DFT results

tetragonal Hf2Al3Y2NaO12 (I41/acd) | an estimate of Ce³⁺'s light (r2SCAN+U ΔSCF and a learned potential's force constants, scaled to measurement) | estimated energy of Ce³⁺'s 5d-4f emission 2.83 eV
tetragonal GdNaCs2HF5 (I4mm) | an estimate of Ce³⁺'s light (r2SCAN+U ΔSCF and a learned potential's force constants, scaled to measurement) | estimated energy of Ce³⁺'s 5d-4f emission 3.11 eV
Sr6ZrO8 (Fm-3m) | an estimate of Ce³⁺'s light (PBEsol ΔSCF and a learned potential's force constants, scaled to measurement) | estimated energy of Ce³⁺'s 5d-4f emission 2.41 eV